Simulation summary

According to r²SCAN, BaRh2Ga2 (Fddd, #70) has a cell volume per atom of 21.5 Å³/atom.

At the OFR2 level, Zr8ZnCdGa2 (P422, #89) shows a cell volume per atom of 20.3 Å³/atom.

Experimentally, Cu3Au (Pm-3m) has a volume of 13.08 Å³/atom (diffraction). At the optB86b-vdW level, L12 Cu3Au (Pm-3m) shows a cell volume per atom of 13.2 Å³/atom.

In experiments on Au (Fm-3m), the volume is 16.96 Å³/atom (diffraction). At the PET-MAD-S 1.6 (machine-learned potential) level, Au shows a cell volume per atom of 17.8 Å³/atom.